DFT results

| compound | space group | system | method | result | experiment |
|---|---|---|---|---|---|
| CdIn2S4 | Fd-3m | - | RPBE | atomic volume 24.7 Å³ per atom | volume = 22.48 Å³/atom (diffraction) |
| Rb2KNF6 | Fm-3m | - | DFT (PBEsol) | single-crystal elastic constant C44 10.78 GPa; Poisson's ratio from the Hill-averaged bulk and shear moduli 0.315; longitudinal wave velocity of the polycrystalline aggregate 4.263 km/s; shear sound speed (polycrystalline) 2.218 km/s; Θ_D (elastic) 294.8 K | - |
| VWN | P4/nmm | - | DFT (r2SCAN) | principal component of the electric field gradient at the vanadium site -2.22 ×10²¹ V/m²; V quadrupolar asymmetry parameter η_Q 0.00; V quadrupolar coupling constant C_Q (absolute value) 2.79 MHz; position of the highest-frequency peak in the vanadium NQR spectrum 0.597 MHz; principal component of the electric field gradient at the nitrogen site -0.17 ×10²¹ V/m²; N quadrupolar asymmetry parameter η_Q 0.00 | - |
| Sn2Si4GeC | Pm | at p = 3 GPa | PET-OMat-S (machine-learned potential) | atomic volume 20.5 Å³ per atom | - |